r²SCAN run on MoPt2-type VNi2 finished: TCR at 300 K = 0.38 % per K, 77 K resistivity = 1.6 μΩ-cm, resistivity of a 8 nm nanowire along the most favorable of the three axes at 300 K = 13 μΩ-cm, current-weighted electron mean free path at 300 K = 5.7 nm, Drude lifetime τD at T = 300 K = 12 fs, electronic thermal conductivity from the Wiedemann–Franz law at 300 K = 51 W m⁻¹ K⁻¹
r2SCAN+D3(BJ) run on Ag15P4S16Cl3 [I-43d], -3% biaxial strain in the (110) plane (remark: doubtful: the cells may differ in a second way, such as a distortion that only some of them made, so their differences needn't come from the stated change) finished: cell volume per atom = 20.8 Å^3/atom; vs measured: unstrained Ag15P4S16Cl3 (I-43d): volume 21.49 Å³/atom (diffraction)
r2SCAN + SOC run on TaPtGa [F-43m, No. 216], p-type carriers (remark: The undoped crystal's own electrons and holes change the coefficient by 10 μV/K or more up to 10¹⁸ per cm³ at 900 K, and the second set's often at heavier doping and lower temperature too. Those values hang on the gap, and on giving electrons and holes the same relaxation time. HSE06 gives these bands a gap of 1.49 eV) finished: S (900 K, doping 1e+18 cm⁻³) = 665 uV/K, S (900 K, doping 1e+19 cm⁻³) = 547 uV/K, S (900 K, doping 1e+20 cm⁻³) = 353 uV/K, S (900 K, doping 1e+21 cm⁻³) = 182 uV/K
r²SCAN run on CuAu3Al2 [Imma, No. 74] finished: interband part of Im ε(ω) at a photon energy of 0.5 eV = 60, interband part of Im ε(ω) at a photon energy of 0.75 eV = 32, interband part of Im ε(ω) at a photon energy of 1 eV = 21, interband part of Im ε(ω) at a photon energy of 1.25 eV = 18, interband part of Im ε(ω) at a photon energy of 1.5 eV = 19, interband part of Im ε(ω) at a photon energy of 2 eV = 20
r2SCAN+rVV10 run on Sb2O3 [C2/m] finished: ⟨V_Bader⟩(Sb) = 21.5 Å^3, ⟨V_Bader⟩(O) = 14.5 Å^3
r2SCAN+rVV10 run on amorphous Hf oxynitride with 49% N (remark: a learned potential made the glass) finished: volumetric mass density = 10.1 g/cm3
r2SCAN+rVV10 shifted to the HSE06 gap run on Na3Ba2EuBiSb2 [Amm2, No. 38] finished: calculated offset of the absorption onset above the band gap = 0.00 eV, threshold energy for direct absorption of 10 per micrometer = 2.66 eV, direct absorption coefficient at 589 nm = 4.5 per μm, ideal solar cell efficiency for a 0.5 μm thick absorber with direct absorption only = 31.7 %
r²SCAN run on UFe3B2 [P6/mmm] finished: mean on-site force constant Φii of U = 142 N/m, mean on-site force constant Φii of Fe = 216 N/m, mean on-site force constant Φii of B = 174 N/m
r²SCAN run on TlAg5F6 [C2/m] finished: electron effective mass me* at 14° to [10−1] = 0.46 mₑ, electron effective mass along b = 0.51 mₑ, electron effective mass me* at 19° to [101] = 0.64 mₑ
r²SCAN run on Hg2Mo2O7 [P2/c, No. 13] finished: energy above hull (E_hull) = 0.0 meV/atom, cohesive energy = 4.55 eV/atom, crystal density = 6.98 g/cm3, formation energy E_f calculated with spin–orbit coupling (SOC) = -1.631 eV/atom
PBEsol run on LaCu2BiO2Se2 [Cmm2, No. 35] finished: median photon energy hν for optical transitions = 3.979 eV, reciprocal of the direction-averaged inverse hole effective mass = 1.278 mₑ
r²SCAN run on MgZnGa3 [P2_1/m, No. 11] finished: DOS at EF = 0.35 per eV per atom
r²SCAN run on Ti4Pd4Au [I4/mmm] finished: Ti-3d N(EF) per eV per Ti atom = 1.45, Pd-4d N(EF) per eV per Pd atom = 0.30, Au-5d N(EF) per eV per Au atom = 0.14
r²SCAN run on EuIr3Ge7 [R-3c] finished: maximum sphere-projected spin moment = 6.65 Bohr magnetons, mean spin-splitting energy over the uppermost 1 eV of the occupied bands = 0.015 eV, mean spin-splitting energy over the first 1 eV of the unoccupied bands = 0.012 eV, maximal spin polarization P of the charge current = 0.0 %, E(best non-AM order) − E(best AM order) = -1.2 meV per magnetic atom
r²SCAN run on Hf2Au6In [C2/m, No. 12] finished: absolute value of the nuclear quadrupole coupling constant of indium = 27.9 MHz, highest NQR transition frequency for In = 4.47 MHz
r2SCAN+rVV10 run on Cs2Rb5O2Cl3 [I4/mmm, No. 139] finished: ⟨V_Bader⟩(Cs) = 41.9 Å^3, ⟨V_Bader⟩(Rb) = 28.0 Å^3, ⟨V_Bader⟩(O) = 18.7 Å^3, ⟨V_Bader⟩(Cl) = 41.7 Å^3
r²SCAN run on La2RhAu3Ge4 [P-4m2, No. 115] finished: lanthanum electric field gradient (Vzz) = 3.11 ×10²¹ V/m², asymmetry parameter η of the La EFG tensor = 0.63, absolute value of the nuclear quadrupole coupling constant of lanthanum = 15.5 MHz, highest NQR transition frequency for La = 3.18 MHz, rhodium electric field gradient (Vzz) = -2.22 ×10²¹ V/m², asymmetry parameter η of the Rh EFG tensor = 0.00
r2SCAN shifted to the HSE06 gap run on BaSbO3 [C2/m] finished: refractive index at 589 nm for light polarized at 25° to a = 2.62, refractive index for 589 nm light polarised parallel to the b-axis = 2.63, refractive index at 589 nm at 11° to the c axis = 2.65
r2SCAN+rVV10 with HSE06 band edges run on ordered MgTe0.5S0.5 [P3m1, No. 156], F_S defect, in the growth that favours it most finished: formation energy at the VBM for charge state +1 = -0.38 eV, formation energy at the VBM for charge state 0 = 1.60 eV, formation energy at the VBM for charge state -1 = 3.65 eV
r²SCAN run on LiScP2O7 [P21] finished: C46 = -11.7 GPa
r²SCAN run on AlB2-type YB2 [P6/mmm], Cl substituting for B, 1 in 16 finished: average DOS within approximately ±0.4 eV of the Fermi level = 0.264 states/eV per atom
rMS-RPBEl run on Hf2VPt [Fm-3m] finished: average DOS within approximately ±0.2 eV of the Fermi level = 0.941 states/eV per atom, ⟨vF⟩ = 2.976 10⁵ m/s, spin polarization near the Fermi level = -40.24 %, maximum site-projected spin moment = 1.466 Bohr magnetons
r²SCAN run on V6Al2C [Immm] finished: rigidity modulus = 91.2 GPa, Young's modulus E = 231 GPa, Poisson ratio = 0.27, crystal density = 5.28 g/cm3, bulk modulus (K) = 165 GPa, universal anisotropy index (5G_V/GR + KV/KR − 6) = 0.40
r²SCAN run on Na15Sn4 [I-43d, No. 220], 119Sn Mössbauer resonance finished: Sn isomer shift relative to CaSnO3 or SnO2 = 2.03 mm/s, QS(Sn) = -0.07 mm/s
r2SCAN+U shifted to the HSE06 gap run on MgMn2WO6 [P2_1/c, No. 14] finished: threshold energy for direct absorption of 1 per micrometer = 3.51 eV, calculated offset of the absorption onset above the band gap = 0.12 eV, threshold energy for direct absorption of 10 per micrometer = 3.66 eV, direct absorption coefficient at 589 nm = 0.00 per μm, ideal solar cell efficiency for a 0.5 μm thick absorber with direct absorption only = 1.2 %
r2SCAN+U run on RbK2CrO4 [Fmm2, No. 42] finished: density of states effective mass for electrons = 5.2 mₑ, conduction-band effective DOS at 300 K = 3e+20 cm^-3, E(next same-spin CB) − E(lowest CB) = 0.87 eV, hole effective mass = 15 mₑ, effective hole mass for density of states calculations = 13 mₑ, valence band effective density of states Nv at 300 K = 1.2e+21 cm^-3
PET-OMat-S (machine-learned potential) run on Ga2B5As2Sb5 [R3m, No. 160] finished: cell volume per atom = 19.7 Å^3/atom
r²SCAN run on KF2 [C2, No. 5] finished: energy above hull (E_hull) = 35 meV/atom, cohesive energy = 2.88 eV/atom, crystal density = 2.33 g/cm3
PBEsol run on MgNi2Sb [Fm-3m, No. 225] (remark: without LO-TO splitting) finished: ω_max(Γ) = 284 cm-1
PBEsol run on Ni4B3 [C2/c, No. 15] finished: plasma frequency ωp = 2.9 eV, Fermi velocity vF (rms) = 0.25 ×10⁶ m/s, ω_log = 27 meV, coupling-weighted RMS phonon energy = 38 meV, λ⟨ω²⟩ = 450 meV², phonon energy at 50% of the integrated e-ph coupling strength λ = 26 meV
the study of adsorption in HSE06+D4 (starting from r2SCAN's structures) run on Hf2NiGe2PS [P4/nmm], (001) surface finished: energy change on hydrogen adsorption using the HSE06 hybrid functional with Grimme's D4 dispersion = 0.55 eV, E_ads of CO (HSE06+D4) = -0.70 eV, HSE06-D4 adsorption energy of H relative to that of CO = 1.25 eV
r²SCAN run on Ni2AuSn4 [R-3m, No. 166] finished: vibrational free energy at 50 K = 23 meV/atom, vibrational free energy at 100 K = 18 meV/atom, vibrational free energy at 200 K = -6 meV/atom, vibrational free energy at 298 K = -42 meV/atom, vibrational free energy at 600 K = -195 meV/atom, vibrational free energy at 1000 K = -458 meV/atom